In experiments on ZnGa2Te4 (phase not stated), the heat capacity is 174.8 J/(mol K) (300 K, smoothed values). defect chalcopyrite zinc gallium telluride (ZnGa2Te4) [#82] was studied in DFT (PBEsol), where its linear CTE α_avg (300 K) equals 8.796 ppm/°C, its macroscopic Grüneisen parameter at 300 K equals 0.680, its constant-pressure heat capacity (Cp) at 300 K equals 169.19 J/(mol K) and its entropy at 298.15 K equals 294.98 J/(mol K).
Within PBEsol, harmonic, at constant volume, zirconium titanium telluride (ZrTiTe2) [#187] (element: Te) is found to have an isochoric heat capacity at T = 298 K from harmonic lattice dynamics (DFT-PBEsol) of 94.0 J/(mol K).
shandite Ni3Pb2S2 was studied in PBEsol, quasi-harmonic to first order, at constant pressure, with the electrons' part, if any, where its Cp at 300 K (PBEsol) equals 169.4 J/(mol K).
Within DFT (PBEsol), intermetallic RhCuAl2 [#123] is found to have a lowest optical phonon frequency at Γ (imaginary shown as negative) of 134.7 cm^-1, a linear CTE α_avg (300 K) of 12.43 ppm/°C, a macroscopic Grüneisen parameter at 300 K of 2.134, a constant-pressure heat capacity (Cp) at 300 K of 93.44 J/(mol K) and an entropy at 298.15 K of 113.20 J/(mol K).
AlHSiSr [#156] was studied in DFT (PBEsol), where its linear CTE α_avg (300 K) equals 13.01 ppm/°C, its macroscopic Grüneisen parameter at 300 K equals 1.147, its constant-pressure heat capacity (Cp) at 300 K equals 73.92 J/(mol K) and its entropy at 298.15 K equals 88.52 J/(mol K).
sodium bismuth selenide (NaBiSe2) [#166] was studied in PET-OMAD-S (machine-learned potential), where its lowest optical phonon frequency at Γ (imaginary shown as negative) equals 78.04 cm^-1, its linear CTE α_avg (300 K) equals 25.06 ppm/°C, its macroscopic Grüneisen parameter at 300 K equals 1.769, its constant-pressure heat capacity (Cp) at 300 K equals 101.24 J/(mol K) and its entropy at 298.15 K equals 175.40 J/(mol K).
Within PBEsol, harmonic, zinc thorium nitride (ZnThN2) [#166] is found to have an edge ratio ν_high/ν_low of the lowest-frequency vibrational band gap calculated with PBEsol (1 if no gap opens) of 1.12, a ZPE (PBEsol) of 55.3 meV per atom, a vibrational contribution to the entropy at T = 298 K from DFT-PBEsol of 105.2 J/(mol K) and an isochoric heat capacity at T = 298 K from harmonic lattice dynamics (DFT-PBEsol) of 81.2 J/(mol K).
PbLuInS4 [Pnma] (element: Pb) was studied in a learned potential, harmonic, at constant volume, on a structure that the potential relaxed and DFT didn't, where its constant-volume heat capacity CV at 298 K (MLIP, harmonic approximation) equals 163.1 J/(mol K).
In experiments on ZrB2 (AlB2 type (C32), P6/mmm) at ambient pressure, the linear thermal expansion coefficient is 5.9 10⁻⁶/K (ceramic). In experiments on ZrB2 (P6/mmm) at ambient pressure, the heat capacity is 48.064 J/(mol K) (298 K). In experiments on ZrB2 (hexagonal, P6/mmm) at ambient pressure, the linear thermal expansion coefficient is 6.8 10⁻⁶/K (in the basal plane, 298 to 1273 K) and the linear thermal expansion coefficient is 5.9 10⁻⁶/K (along c, 298 to 1273 K). AlB2-type ZrB2 [P6/mmm] (at 7.5 GPa) was studied in PET-OMAD-S (machine-learned potential), where its lowest optical phonon frequency at Γ (imaginary shown as negative) equals 462.3 cm^-1, its linear CTE α_avg (300 K) equals 5.577 ppm/°C, its basal-plane linear expansion coefficient α⊥ at 300 K equals 4.134 ppm/°C, its linear thermal expansion coefficient parallel to the c axis at 300 K equals 8.462 ppm/°C, its macroscopic Grüneisen parameter at 300 K equals 1.480 and its constant-pressure heat capacity (Cp) at 300 K equals 48.60 J/(mol K).
Experiment gives BAs (F-43m) a Grüneisen parameter of 0.82 (295 K, from measured expansion). Experiment gives BAs (cubic, F-43m) a linear thermal expansion coefficient of 3.85 10⁻⁶/K (X-ray diffraction). Experiment gives BAs (zinc blende, F-43m) a linear thermal expansion coefficient of 4.2 10⁻⁶/K (300 to 773 K, powder XRD). Experiment gives BAs (zincblende, F-43m) a heat capacity of 34 J/(mol K) (300 K). Within DFT (PBE), wurtzite boron monoarsenide (BAs) [#186] is found to have a lowest optical phonon frequency at Γ (imaginary shown as negative) of 132.8 cm^-1, a linear CTE α_avg (300 K) of 4.272 ppm/°C, a basal-plane linear expansion coefficient α⊥ at 300 K of 4.156 ppm/°C, a linear thermal expansion coefficient parallel to the c axis at 300 K of 4.504 ppm/°C, a macroscopic Grüneisen parameter at 300 K of 0.820 and a constant-pressure heat capacity (Cp) at 300 K of 34.86 J/(mol K).
Within PET-MAD, harmonic (on a structure that the potential relaxed and DFT didn't), zirconium osmium hydride (ZrOsH2) [#123] (element: H) is found to have an upper-to-lower edge frequency ratio of the lowest phonon band gap (machine-learning potential, 1 if no gap) of 2.03, a zero-point vibrational energy (ZPVE) from a machine-learning interatomic potential of 85.2 meV per atom, a MLIP vibrational entropy S_vib at 298 K of 91.2 J/(mol K), a constant-volume heat capacity CV at 298 K (MLIP, harmonic approximation) of 66.8 J/(mol K), a hydrogen phonon band centre from a machine-learned interatomic potential of 799 cm^-1 and an rms displacement of H along one axis at 298 K from a machine-learned potential of 0.171 Å.
CdK2S4Si [#121] was studied in a learned potential, harmonic, at constant volume, on a structure that the potential relaxed and DFT didn't, where its constant-volume heat capacity CV at 298 K (MLIP, harmonic approximation) equals 178.4 J/(mol K).